First-principles data

La3Rh2In4 (space group P-6)
functional: DFT (r2SCAN)
real part of the dielectric function at 633 nm: 2.3
imaginary part of the relative permittivity at 633 nm: 24

coloradoite (mercury telluride), (1 0 0) facet, top layer half a plane of Hg, then Te
functional: r2SCAN+rVV10
γ_surf: 0.24 J/m²

RuK2Cl2F4 (space group #12)
functional: r2SCAN shifted to the HSE06 gap
computed excess of the optical onset over the energy gap: 1.42 eV
direct optical absorption onset E_onset at 10 μm⁻¹: 4.64 eV
direct absorption coefficient at 589 nm: 0.00 per μm
ideal solar cell efficiency η (thickness L = 0.5 μm, direct absorption): 2.4 %

AlScGe2 (space group #139)
functional: DFT (r2SCAN)
elastic constant C11: 153 GPa
elastic constant C12: 55.7 GPa
elastic constant C13: 61.0 GPa
elastic constant C33: 90.3 GPa
elastic constant C44: 52.6 GPa
elastic constant C66: 68.4 GPa

NO2F (space group Cmcm)
functional: r2SCAN+rVV10
net magnetization: 0.00 μB per atom

barium zincate (space group #63)
functional: r2SCAN+D3(BJ)-ATM
atomic volume: 15.4 Å³/atom
measured: BaZnO2 (P3121): volume = 17.00 Å³/atom (diffraction)

GaPtRhHf (space group #119)
functional: DFT (r2SCAN)
average Hf Bader charge: 1.78 e
average Rh Bader charge: -0.79 e
average Pt Bader charge: -1.28 e
average Ga Bader charge: 0.28 e

PdPb2Br6 (space group #14)
functional: r2SCAN and r2SCAN+rVV10
total (electronic + ionic) dielectric constant: 26.5

C30H10Eu4O26 (space group #2)
functional: r2SCAN+rVV10
saturation magnetization: 0.37 T

a-Ge20As20Te27Se33
functional: r2SCAN with HSE06's shift
remark: a learned potential made the glass
refractive index (1550 nm): 3.198

chalcopyrite cadmium silicon phosphide
functional: DFT (r2SCAN)
net magnetization: 0.00 μB per atom

BaSr2O3 (space group Immm)
functional: DFT (r2SCAN)
elastic shear modulus: 49.4 GPa
E: 124 GPa
Poisson ratio (ν): 0.26
density ρ: 5.38 g/cc
bulk modulus under hydrostatic loading: 85.9 GPa
universal anisotropy index A^U: 0.03